## calcium silver scandium telluride CaAgScTe3 (space group Cmcm)
r²SCAN+rVV10 results
E_form: -1.20 eV atom⁻¹

## SrAl2Te2Se2 (space group Cccm)
r²SCAN+rVV10 results
volume per atom: 30.1 Å3/atom

## hafnium zirconium silicide HfZr2Si2 (space group P4/mbm)
r2SCAN meta-GGA results
resistivity × MFP, worst axis: 17.7 ×10⁻¹⁶ Ω m²

## Bi2AsTe (space group R-3m)
PBEsol + spin-orbit coupling results
critical temperature for superconductivity with Coulomb parameter μ* = 0.10: 4.9 K
critical temperature for superconductivity with Coulomb parameter μ* = 0.16: 3.0 K

## P63/mmc La(0001) on I4/mcm CuAl2(211)
r²SCAN+rVV10 results
work of separation: 2.49 J m⁻²
shortest interfacial contact distance: 2.87 Å
work function difference (La minus CuAl2): -0.87 eV

## amorphous Sn60Al40 oxide
r²SCAN+rVV10 results
remark: a learned potential made the glass
phonon heat capacity Cv(100 K) in the harmonic approximation: 0.160 kJ/(kg K)
phonon heat capacity Cv(150 K) in the harmonic approximation: 0.257 kJ/(kg K)
phonon heat capacity Cv(200 K) in the harmonic approximation: 0.338 kJ/(kg K)
phonon heat capacity Cv(250 K) in the harmonic approximation: 0.401 kJ/(kg K)
phonon heat capacity Cv(300 K) in the harmonic approximation: 0.449 kJ/(kg K)
phonon heat capacity Cv(400 K) in the harmonic approximation: 0.512 kJ/(kg K)

## NiTiC12F6 (space group P-3)
HSE06 hybrid DFT results
calculated band-gap energy: 0.00 eV

## amorphous In57Ga33Sn10 oxide
r²SCAN+rVV10 results
remark: a learned potential made the glass; this method failed its lab check; its conductivities tend to be low
κ at 300 K in the Allen-Feldman model: 0.798 W/m·K
heat diffusivity at 300 K: 0.319 mm²/s

## KNaPrNbO5 (space group P4/nmm)
r2SCAN meta-GGA results
E(VB) − E(VB−1): 0.37 eV

## α-O (space group C2/m), +2% uniaxial strain along [010]
HSE06+D3 results
remark: doubtful: two programs disagree under rVV10
a-axis length: 6.003 Å
cell parameter along the b axis: 3.502 Å
cell length c: 4.321 Å
average nearest-neighbour interatomic distance: 1.209 Å

## Pt-Cu-Zn compound Pt4CuZn5 (space group P4/mmm)
r2SCAN meta-GGA results
L*: 83
a*: 0.00
CIELAB yellow-blue coordinate b*: 9
chroma C*: 9

## rosiaite (PbSb2O6)
r2SCAN meta-GGA results
r2SCAN Boltzmann-transport lattice thermal conductivity κl along the best-conducting direction at 300 K: 7.12 W/m·K

## tetragonal CsAgCl2
r²SCAN+rVV10 results
rms atomic displacement of cesium per Cartesian direction at 298 K: 0.182 Å
rms atomic displacement of silver per Cartesian direction at 298 K: 0.192 Å
rms atomic displacement of chlorine per Cartesian direction at 298 K: 0.198 Å

## GeSe monolayer on a RuAl(110) electrode
r²SCAN+rVV10 results
remark: the sheet didn't stay whole
work of separation without relaxation: 3.772 J m⁻²
work function Φ of the contact: 4.833 eV
vacuum-level shift ΔE_vac upon sheet adsorption: -0.531 eV

## copper magnesium tin sulfide CuMg3Sn2S8 (space group Imm2)
r2SCAN meta-GGA results
root mean square displacement (RMSD) of Sn along the crystallographic a axis at 298 K: 0.107 Å
rms displacement of Sn along the b axis at 298 K: 0.090 Å
root-mean-square displacement of tin along the c axis at 298 K: 0.093 Å
root mean square displacement (RMSD) of S along the crystallographic a axis at 298 K: 0.100 Å
rms displacement of S along the b axis at 298 K: 0.095 Å
root-mean-square displacement of sulfur along the c axis at 298 K: 0.096 Å

## aluminum vanadium oxide AlVO4 (space group P63mc), valence-band holes
HSE06 + spin-orbit coupling results
absolute Seebeck coefficient S(T = 300 K) at doping level N = 1e+18 cm⁻³: 766 uV/K
absolute Seebeck coefficient S(T = 300 K) at doping level N = 1e+19 cm⁻³: 568 uV/K
absolute Seebeck coefficient S(T = 300 K) at doping level N = 1e+20 cm⁻³: 370 uV/K
absolute Seebeck coefficient S(T = 300 K) at doping level N = 1e+21 cm⁻³: 172 uV/K

## brannerite-type ZnV2O6
r²SCANh results
volume per atom: 11.2 Å3/atom
observed: ZnV2O6 (C2): volume = 11.07 Å³/atom (diffraction)

## Ni4Ga3Si (space group R3)
G0W0 from r²SCAN results
hot-electron lifetime at 2 eV (G0W0): 10.3 fs
hot-electron inelastic mean free path at 2 eV calculated with G0W0: 6.1 nm
hot-electron inelastic mean free path at 5 eV calculated with G0W0: 2.7 nm
G0W0 hole lifetime at 2 eV: 10.2 fs
hole λ_inel (2 eV, G₀W₀): 0.8 nm

## potassium phosphide K3P11 (space group Pbcn)
r²SCAN+rVV10 results
vibrational Helmholtz free energy at 50 K: 44 meV/atom
vibrational Helmholtz free energy at 100 K: 41 meV/atom
vibrational Helmholtz free energy at 200 K: 24 meV/atom
vibrational Helmholtz free energy at 298 K: -1 meV/atom
vibrational Helmholtz free energy at 600 K: -120 meV/atom
vibrational Helmholtz free energy at 1000 K: -335 meV/atom

## LaPt5 on 6H-SiC(000-1)
r²SCAN with HSE06 band edges results
remark: this method failed its lab check
barrier height ΦBn: 1.00 eV
barrier height ΦBp: 1.91 eV

## potassium tin arsenide K5SnAs3 (space group P21/c)
r²SCAN+rVV10 results
K0: 20 GPa

## Ti-Nb-Ni compound Ti3NbNi2 (space group Fmm2)
DFT (PBEsol) results
frequency of the lowest Γ-point optical mode (negative values denote imaginary frequencies): 139.5 cm^-1

## RhBi2 (space group P21/c)
HSE06 + spin-orbit coupling results
intrinsic carrier density at 300 K: 5.8e+19 cm⁻³
intrinsic carrier density at 600 K: 1.3e+20 cm⁻³
intrinsic carrier density at 900 K: 2.5e+20 cm⁻³

## copper magnesium chromium selenide CuMgCr4Se8 (space group F-43m), at 300 K
r2SCAN meta-GGA results
upper cut-off frequency enclosing 50% of the integrated spectral thermal conductivity κ(ω): 38 cm^-1
upper cut-off frequency enclosing 90% of the integrated spectral thermal conductivity κ(ω): 91 cm^-1

## MnO(OH) (space group Pnma)
HSE06 hybrid DFT results
largest unsigned sphere-projected magnetic moment among manganese sites: 3.31 μB

## Nb-Mo-Al compound Nb3Mo3Al2 (space group Pmm2), spin-orbit: if heavy
r2SCAN meta-GGA results
electrical resistivity due to phonon scattering at 300 K along the least resistive direction: 99.17 μΩ-cm
resistivity anisotropy ρ_max/ρ_min: 1.22
r2SCAN Ziman electron-phonon resistivity at 77 K, SOC-corrected where applicable: 16.06 μΩ-cm
temperature coefficient of the phonon-limited resistivity at 300 K (r2SCAN, with any spin-orbit correction): 0.366 % per K
τ_Drude (300 K, r2SCAN, SOC-corrected where applicable): 4.4 fs
r2SCAN plasma energy including any spin-orbit correction: 3.18 eV

## paraelectric LiNbO3 (space group R-3c)
r2SCAN meta-GGA results
Bader partial charge averaged over Li sites: 0.91 e
Bader partial charge averaged over Nb sites: 2.92 e
Bader partial charge averaged over O sites: -1.28 e

## C32H34N4O2 (space group P-1)
r²SCAN+rVV10 results
energy above hull (E_hull): 281 meV/atom
cohesive energy Ec: 4.85 eV atom⁻¹
density: 1.28 g/cm³

## yttrium tungsten carbide Y2W2C3 (space group C2/m)
r2SCAN meta-GGA results
modulus of rigidity (G): 117 GPa
Young's modulus E: 288 GPa
negative ratio of transverse to axial strain: 0.23
density: 9.34 g/cm³
bulk modulus under hydrostatic loading: 173 GPa
universal anisotropy index A^U: 0.37

## zinc manganese fluoride Zn3MnF8 (space group Cm)
r²SCAN+U results
single-crystal elastic constant C46: -0.7 GPa

## SrGeV2O8 (space group C2/m)
DFT (PBEsol) results
frequency of the lowest Γ-point optical mode (negative values denote imaginary frequencies): 44.77 cm^-1
average high-frequency dielectric constant: 3.850
long-wavelength index of refraction (isotropic average): 1.962

## MoSi7C8 (space group P3m1)
PBEsol+DMFT results
max. long-lived d moment (PM state): 0.148 μB
maximum instantaneous local moment of a d shell: 1.743 μB